Calculated properties

| crystal | space group | system | theory | theoretical energy band gap [eV] | observed |
|---|---|---|---|---|---|
| intermetallic SrAgBi | P$\bar{6}$m2, hexagonal | - | r2SCAN | 0.00 | - |
| MgAl2B6 | P6/mmm | - | HSE06 | 0.00 | - |
| intermetallic TaPt$_{5}$ | Cmmm, orthorhombic | (010) surface plane, 5.9 Å thick layer | r2SCAN | 0.00 | - |
| Li$_{2}$Cr$_{3}$PaN$_{6}$ (lithium chromium protactinium nitride) | C2/m, monoclinic | - | HSE06 | 0.07 | - |
| magnesium nitride | P6$_{3}$/mmc, hexagonal | - | HSE06 | 2.53 | Mg3N2 (Ia-3): band gap = 2.8 eV |
| CuNiAsS2 | Cmc21 | - | HSE06 | 0.00 | - |
| Ca$_{2}$NiPt$_{4}$Sb$_{3}$ (calcium nickel platinum antimonide) | P$\bar{4}$m2, tetragonal | - | r2SCAN | 0.00 | - |
| calcium superoxide | P2/m, monoclinic | - | HSE06 | 2.35 | - |
| C$_{2}$I$_{4}$O$_{2}$Pt$_{2}$ | C2/c, monoclinic | under 4 GPa | r2SCAN+D3(BJ) | 1.55 | - |
| Nb2VCN2 | Cm | - | BLYP | 0.00 | - |
| C$_{22}$H$_{24}$S$_{2}$ | P$\bar{1}$, triclinic | - | r2SCAN+rVV10 | 2.80 | - |
| K2YbHgF6 | C2 | - | HSE06 | 0.92 | - |